Computed values

Within r2SCAN meta-GGA, K2ZrGe2O7 (space group C2/c) (at 300 K) is found to have a frequency below which heat is carried in 100 nm grains (50%) of 72 cm-1 and a frequency below which heat is carried in 100 nm grains (90%) of 285 cm-1. Within r2SCAN+rVV10, C<sub>2</sub>H<sub>8</sub>Ag<sub>2</sub>ClN<sub>5</sub>O<sub>3</sub>S<sub>2</sub> (space group P-1) is found to have an elastic constant (C44) of 11.5 GPa, an elastic constant (C55) of 9.9 GPa, an elastic constant (C66) of 6.1 GPa, an elastic constant (C14) of -4.6 GPa, an elastic constant (C15) of -1.9 GPa and an elastic constant (C16) of -1.0 GPa. Experimentally, UCu2Si2 (I4/mmm) has an ordered moment of 2 μB (for U, neutron powder diffraction). Within HSE06 hybrid DFT, UCu<sub>2</sub>Si<sub>2</sub> (space group P4/nmm) is found to have a density of states within about 0.4 eV of the Fermi level of 0.264 states/eV per atom, a spin polarisation near the Fermi level of 19.40 % and a largest spin moment on one atom of 2.012 μB. Within r2SCAN meta-GGA, CaAs<sub>2</sub>P (space group P-1) is found to have a magnetic moment of 0.0 μB per atom. Experimentally, WTe2 (6-layer polytype, Pmn21) has a band gap of 0.03 eV (film, doped, 2 layers, 10 K, ARPES). Within HSE06 hybrid DFT, WTe<sub>2</sub> (space group P-6m2) ((0001) in-plane biaxial strain of -1.5%) is found to have a calculated band gap of 1.3 eV. RuCo2AlC (space group P4/mmm) was studied in DFT (PBEsol), where its magnetic moment equals 0.2 μB per atom. Within DFT-LDA, monoclinic InGaAl2P2Sb2 (space group P2) is found to have a calculated band gap of 0.2 eV. 1L-W<sub>0.25</sub>Mo<sub>0.75</sub>Te<sub>2</sub>/1L-GaS was studied in r2SCAN+rVV10, where its binding energy equals 14.45 meV/Å², its spacing equals 3.726 Å and its interface dipole equals 0.041 eV. Sb on Te's site in GaTeI (space group Pbca) was studied in the study of a defect (r2SCAN+rVV10, against HSE06's band edges, with one trapped carrier's self-interaction removed), where its defect's formation energy in mid-gap, under the growth that favours it equals 0.39 eV. Sr<sub>4</sub>Zn<sub>3</sub>F<sub>14</sub> (space group P-62m) was studied in r2SCAN meta-GGA, where its largest Pockels coefficient equals 0.41 pm/V, its largest n3r equals 1.48 pm/V and its largest n3r over the permittivity along the field equals 0.12 pm/V. A vacant gallium site (Va<sub>Ga</sub>) in hexagonal GaTe (space group P6<sub>3</sub>/mmc) (under the most favorable growth conditions for the defect) was studied in r2SCAN+rVV10 with HSE06 band edges (remark: further charges may be stable), where its formation energy with Fermi level at valence band top (charge +1) equals 2.23 eV, its formation energy with Fermi level at valence band top (charge 0) equals 1.58 eV, its formation energy with Fermi level at valence band top (charge -1) equals 1.62 eV, its formation energy with Fermi level at valence band top (charge -2) equals 2.54 eV and its formation energy with Fermi level at valence band top (charge -3) equals 3.62 eV. Within r2SCAN meta-GGA, Nb<sub>2</sub>SnC (space group C2/m) is found to have a wavelength (dip in reflectance) of 480 nm and a reflectance (dip in reflectance) of 45 %. Ba<sub>2</sub>Zn<sub>3</sub>Si<sub>4</sub> (space group C2/m) was studied in r2SCAN meta-GGA (remark: metallic, and in good metals electrons carry most of the heat), where its bulk over shear modulus equals 1.51, its longitudinal sound speed equals 4.81 km/s, its transverse sound speed equals 2.85 km/s, its mean sound speed equals 3.16 km/s, its Debye temperature equals 338 K and its minimum lattice thermal conductivity equals 0.76 W/(m K). Within r2SCAN meta-GGA, Ga<sub>4</sub>AsSb<sub>3</sub> (space group I-42m) is found to have a lowest optical phonon at the zone centre (negative if imaginary) of 63.21 cm⁻¹. Sr<sub>4</sub>Nb<sub>2</sub>O<sub>9</sub> (space group P-1) was studied in r2SCAN meta-GGA, where its shear modulus equals 52.9 GPa, its Young's modulus equals 138 GPa, its Poisson ratio equals 0.30, its density equals 5.21 g/cm³, its hydrostatic bulk modulus equals 116 GPa and its universal anisotropy index equals 0.70. Mo5NbRh2 (space group P-4m2) was studied in r2SCAN meta-GGA, where its density equals 10.42 g/cm³, its mean distance to the nearest neighbour equals 2.554 Å, its lattice constant a equals 4.978 Å, its lattice constant c equals 5.008 Å and its mean distance from the Mo site to its 14 nearest neighbours equals 2.899 Å. Iron replacing tin (Fe<sub>Sn</sub>) in BaCu<sub>2</sub>SnS<sub>4</sub> (space group P3<sub>1</sub>21) was studied in r2SCAN with HSE06 band edges (remark: further charges may be stable), where its unpaired electrons (charge 0) equals 4 and its unpaired electrons (charge -1) equals 5. MgNbRu<sub>2</sub> (space group P4/mmm) was studied in r2SCAN meta-GGA, where its formation energy equals -0.3 eV per atom. Hydrogen vacancy diffusion in U<sub>3</sub>O<sub>8</sub>(OH)<sub>2</sub> (space group P-1) (ion charge: 1, path: the easiest) was studied in r2SCAN on a learned potential's paths, where its migration barrier equals 1.25 eV. Within r2SCAN meta-GGA, Pd5ZnIn4 (space group P4/mmm) is found to have an electrons per atom (filled shells, Pd 4d) of 9.4, a band centre from the Fermi level (filled shells, Pd 4d) of -3.32 eV, an electrons per atom (filled shells, Zn 3d) of 10, a band centre from the Fermi level (filled shells, Zn 3d) of -7.45 eV, an electrons per atom (filled shells, In 5s) of 1.0 and a band centre from the Fermi level (filled shells, In 5s) of -6.82 eV. Within r2SCAN meta-GGA, Ta<sub>2</sub>Ru<sub>3</sub>Rh<sub>3</sub> (space group Pmmm) is found to have a field gradient Vzz (Ta) of -1.08 ×10²¹ V/m², a field gradient's asymmetry (Ta) of 0.97, a quadrupole coupling size (Ta) of 83.1 MHz and a highest NQR line (Ta) of 16.0 MHz. Sc<sub>5</sub>Pt<sub>9</sub>Si<sub>7</sub> (space group P-6) was studied in r2SCAN meta-GGA, where its mean interband ε2 from 800 to 2500 nm equals 19. Measurements on MoO3 (molybdite, Pnma) find a density of 4.72 g/cm³ (calculated from X-ray cell). Measurements on MoO3 (orthorhombic, Pnma) find a cohesive energy of 2136 kJ/mol (atomization energy at 0 K). Within r2SCAN+rVV10, epsilon-MoO<sub>3</sub> is found to have an energy above hull of 24 meV/atom, a cohesive energy of 5.71 eV/atom and a density of 4.84 g/cm³. Within r2SCAN with HSE06 band edges, zirconium replacing bismuth (Zr<sub>Bi</sub>) in CsBiF<sub>6</sub> (space group R-3) is found to have a zero phonon line (hole capture at charge -1) of 2.78 eV. Within G0W0+BSE, Be4TeO7 (space group F-43m) is found to have a binding energy of the lowest direct exciton of 0.597 eV and a refractive index at 589 nm with excitons of 1.694. As measured, unstrained GaAs (phase not stated) has a band gap of 1.42 eV (crystalline material). Within PBEsol+D3(BJ), SC16 GaAs ((111) in-plane biaxial strain of +1.5%) is found to have a calculated band gap of 0.0 eV. Within DFT (PBEsol), Au<sub>4</sub>Al<sub>3</sub> (space group I4/mmm) (strained +5.4% in shear between [110] and [001]) (remark: without LO-TO splitting) is found to have a highest zone-center phonon of 350 cm⁻¹. Within r2SCAN meta-GGA, MnPd<sub>9</sub>Ag<sub>2</sub> (space group P4/mmm) is found to have a field gradient Vzz (Mn) of -0.38 ×10²¹ V/m², a field gradient's asymmetry (Mn) of 0.00, a quadrupole coupling size (Mn) of 3.05 MHz, a highest NQR line (Mn) of 0.914 MHz, a field gradient Vzz (Ag) of 0.37 ×10²¹ V/m² and a field gradient's asymmetry (Ag) of 0.00. Within r2SCAN meta-GGA, cadmium replacing zinc (Cd<sub>Zn</sub>) in Ag<sub>2</sub>ZnF<sub>5</sub> (space group Cc) (site fraction 1/4) is found to have a substitution energy of 0.3 eV. Within r2SCAN meta-GGA, Zr<sub>3</sub>Ge (space group P4<sub>2</sub>/n) is found to have a magnetic moment of 0.0 μB per atom. Nitrogen replacing sulfur (N<sub>S</sub>) in HgCd<sub>2</sub>S<sub>3</sub> (space group Cmc2<sub>1</sub>) (8b (0.17 0.34 0.12), allowed μ<sub>i</sub> giving the lowest defect E<sub>form</sub>) was studied in r2SCAN+rVV10 with HSE06 band edges, where its formation energy with Fermi level in mid gap equals 4.04 eV. Within r2SCAN+U+rVV10, RbBa<sub>2</sub>CrBr<sub>8</sub> (space group P2/m) is found to have an electrons per atom (filled shells, Rb 4p) of 6.0, a band centre from the valence band top (filled shells, Rb 4p) of -9.58 eV, an electrons per atom (filled shells, Ba 5p) of 6.0, a band centre from the valence band top (filled shells, Ba 5p) of -11.45 eV, an electrons per atom (filled shells, Cr 3d) of 4.6 and a band centre from the valence band top (filled shells, Cr 3d) of -2.26 eV.